Computed values

Formula; Space group; Case; Method; Remark; Result
AsCl3; R-3; at 4 GPa; rev-vdW-DF2; -; calculated E_gap 2.96 eV
AgAuO2; P21/c; -; r2SCAN + spin-orbit coupling; -; SOC-corrected r2SCAN band gap 0.83 eV
ZnCrTi(PO4)3; R3c; -; r2SCAN+U; -; calculated direct band gap 2.49 eV
Fe3CoPdNi; P3m1; -; PBEsol; -; cell volume per atom 11.7 Å^3/atom
2H-silicon carbide; P63mc; at 600 K; r2SCAN; -; "cubic-to-harmonic force ratio in percent at classical thermal displacements 15; percentage share of four-phonon interactions in the scattering of heat-conducting phonons 3; percentage contribution of tunneling to thermal conductivity 0.00"
sodium manganese pyrophosphate; P1; -; r2SCAN+U; -; net spin moment 0.00 μB per atom
Fe2Rh3Zn; P4/mmm; -; r2SCAN; -; "bare Drude plasma energy 4.86 eV; minimum unscreened plasma energy over polarizations 4.31 eV; fraction of incident sunlight absorbed by an opaque specimen 42 %; daylight transmittance of a 10 nm film 13 %; hyperbolic bandwidth 0.00 eV; average interband ε₂ between 800 and 2500 nm 19"
cesium monosilicide; P-43n; -; r2SCAN; -; ΔH_f -0.17 eV per atom
Sr3Cr2O6; I4/mmm; -; r2SCAN+U; -; cell volume per atom 13.7 Å^3/atom
CdSb2O6; P-31m; -; r2SCAN; -; cell volume per atom 12.8 Å^3/atom
zinc trifluoromethanesulfonate; R-3; -; a hybrid's calculation of manganese's light (HSE06 ΔSCF on r2SCAN+U's structure, scaled to measurement); -; Mn²⁺ emission energy 2.004 eV
MgRhAl3; Pnma; -; r2SCAN; -; ΔH_f -0.47 eV per atom
Ba2CePaS6; P21/c; -; r2SCAN+rVV10; -; "V_zz(Ba) -4.94 ×10²¹ V/m²; asymmetry parameter η of the Ba EFG tensor 0.16; Ba quadrupolar coupling constant C_Q (absolute value) 28.2 MHz; highest Ba NQR frequency 14.2 MHz"
Sc3Ru2Ni; P4/mmm; Zn_Ni defect, 1 in 4; HISS; -; N(E) within ~0.4 eV of E_F 0.359 states/eV per atom
erbium pyrogermanate; P41212; Mg_Er defect, in the growth that favours it most; r2SCAN with HSE06 band edges; -; "defect formation energy of the +1 charge state for E_F at the valence band edge 1.42 eV; defect formation energy of the 0 charge state for E_F at the valence band edge 1.99 eV; defect formation energy of the -1 charge state for E_F at the valence band edge 3.66 eV"
CuWNO6; P1; -; r2SCAN+rVV10; -; "largest local moment 0.69 Bohr magnetons; saturation magnetic polarisation J_s 0.00 T; energy gain of the FM state over the most stable alternative spin configuration -5 meV per magnetic atom"
Ag6CdGe; P4/mmm; -; LDA; -; ΔH_f 0.01 eV per atom
BaY2Si3O10; P21/m; at 600 K; r2SCAN; -; "cubic-to-harmonic force ratio in percent at classical thermal displacements 19; percentage share of four-phonon interactions in the scattering of heat-conducting phonons 15; percentage contribution of tunneling to thermal conductivity 32"
cobalt dibromide; P-3m1; -; r2SCAN+rVV10; -; "effective isotropic shear modulus μ 13.6 GPa; E_iso 34.7 GPa; Poisson coefficient ν in the isotropic approximation 0.279; c11 73.6 GPa; c12 27.4 GPa; c13 9.7 GPa"
V2MnCo; P4/mmm; -; r2SCAN; -; "G 108 GPa; Young's modulus 272 GPa; Poisson coefficient 0.26; volumetric mass density 7.52 g/cm3; hydrostatic bulk modulus 187 GPa; A^U 0.06"
Zn4BiTeSBr; I-4m2; -; rev-vdW-DF2; doubtful: it relaxed to a cell whose proportions differ from the given one's by over 8%; cell volume per atom 23.1 Å^3/atom
HfZrTaSe6; P3m1; -; rev-vdW-DF2; -; cell volume per atom 23.8 Å^3/atom
N6SO2; C2/c; (101) surface; r2SCAN+rVV10; -; E_surf 0.11 J/m²
InTiF5; Immm; -; r2SCAN+U; elastically unstable; volumetric mass density 3.19 g/cm3